## In3Pd4Ti2 in C2/m
DFT-r2SCAN results
bulk modulus: 123 GPa

## MoW3S2Se6 in P3m1, +0.75% (0001) biaxial strain
GFN1-xTB (tight binding) results
remark: doubtful: it relaxed to a cell whose proportions differ from the given one's by over 8%
lowest optical phonon at the zone centre (negative if imaginary): 15.04 cm⁻¹

## Ba2AlF7 in C2/c
DFT-r2SCAN results
static dielectric constant: 8.9

## Fe5Ni6Ga in Immm
DFT-r2SCAN results
mean energy of a set of vacancies: 1.52 eV

## Zr6PtZn in I4/mmm
DFT-r2SCAN results
field gradient Vzz (Zn): -4.92 ×10²¹ V/m²
field gradient's asymmetry (Zn): 0.00
quadrupole coupling size (Zn): 14.5 MHz
highest NQR line (Zn): 4.35 MHz

## ZnSn2O2(PO4)2 in Fdd2
DFT-r2SCAN results
field gradient Vzz (Zn): -7.01 ×10²¹ V/m²
field gradient's asymmetry (Zn): 0.49
quadrupole coupling size (Zn): 20.7 MHz
highest NQR line (Zn): 5.95 MHz
field gradient Vzz (Sn): -19.4 ×10²¹ V/m²
field gradient's asymmetry (Sn): 0.35

## α-Gd2NCl3 (010) surface, terminated by 0.5 Cl (out of NCl) over Gd, Cl, NCl0.5 (out of NCl) and Cl, from the bulk band edges
DFT-r2SCAN results
surface ionization energy: 6.31 eV

## Sn12ScCa3 in P4/mmm
DFT-r2SCAN results
states at Fermi level with spin-orbit coupling: 0.33 per eV per atom

## Ga2Au5Sb2 in P-1
DFT-r2SCAN results
nearest neighbours (Au–Ga): 2.62 Å
nearest neighbours (Au–Sb): 2.85 Å

## Ti4NiRu3 in Pmmm
DFT-r2SCAN results
states at the Fermi level: 0.35 per eV per atom

## Au6Rb4Cs2Sb3As in Pm
DFT-HSE06 results
computed band gap: 1.54 eV

## ordered Al0.75Ga0.25N in Pm-3m
DFT-HSE06 results
computed band gap: 3.35 eV
observed: Al0.75Ga0.25N (alloy, wurtzite, P63mc): band gap = 5.25 eV (film, 300 K, deep-UV photoluminescence)

## ZnCaO2 (001) surface in Pnma, 16.0 Å thick film
DFT-HSE06 results
computed band gap: 3.13 eV

## ErNaO2 in C2/c, T/K = 300
DFT-r2SCAN results
frequency below which heat is carried in 100 nm grains (50%): 69 cm-1
frequency below which heat is carried in 100 nm grains (90%): 248 cm-1

## rock-salt gallium monotelluride, (001) plane strained biaxially by +2.25%, remaining dimensions unchanged
DFT-r2SCAN results
density of states within about 0.2 eV of the Fermi level: 0.430 states/eV per atom
mean Fermi velocity: 10.49 10⁵ m/s
energy relative to the unstrained cell: 8.108 meV/atom
mean in-plane stress, positive in tension: 2.391 GPa

## TaBaTeO6 in P-31c
DFT-r2SCAN results
nearest neighbours (Ta–O): 2.00 Å
nearest neighbours (Te–O): 2.04 Å
nearest neighbours (Ba–O): 2.75 Å

## VAgLi2S4 in P-42m
r²SCAN+rVV10 results
mean electron effective mass: 3.50 m_e

## 4H-SiC in P63mc, As on Si's site next to Cl on C's site
DFT-r2SCAN results
transition level above valence band (+3/+2): 0.49 eV
transition level above valence band (+2/+1): 1.78 eV
transition level above valence band (+1/0): 2.11 eV
transition level above valence band (0/-1): 2.62 eV

## alpha′-Ag3In in Pm-3m, +1% uniaxial strain along [111], other dimensions held
DFT-HSE06 results
lowest optical phonon at the zone centre (negative if imaginary): 88.16 cm⁻¹

## cubic yttrium sesquioxide, Ge replacing Y next to Ge replacing Y
DFT-HSE06 results
binding energy (positive if they attract) (Fermi level at the host's own trapped hole's level): 0.41 eV
binding energy (positive if they attract) (Fermi level at mid-gap): 0.41 eV
binding energy (positive if they attract) (between neutral defects): 2.25 eV

## SnAg2BaSe3S in P1
r²SCAN and r²SCAN+rVV10 results
largest Pockels coefficient: 7.20 pm/V
largest n3r: 128 pm/V
largest n3r over the permittivity along the field: 9.72 pm/V

## Sn4Cu in P4/mmm
DFT-r2SCAN results
unscreened plasma energy of free electrons: 8.80 eV
least unscreened plasma energy over polarisations: 8.68 eV
lowest plasmon: 13.64 eV
plasmonic quality −ε1/ε2 at 633 nm: 2.1
sunlight absorbed by an opaque piece: 14 %
daylight through a 10 nm film: 20 %

## LiP in P21/c, electrons
HSE06 + spin-orbit coupling results
Seebeck coefficient at 900 K (doping 1e+18 per cm³): -636 μV/K
Seebeck coefficient at 900 K (doping 1e+19 per cm³): -440 μV/K
Seebeck coefficient at 900 K (doping 1e+20 per cm³): -257 μV/K
Seebeck coefficient at 900 K (doping 1e+21 per cm³): -125 μV/K

## IrRh4Ni3 in C2/m
DFT-r2SCAN results
sizes of spin moments (with spin-orbit coupling, Ni): 0.90 μB
sizes of spin moments (with spin-orbit coupling, Ir): 0.27 μB
net spin moment (with spin-orbit coupling): 4.89 μB per formula unit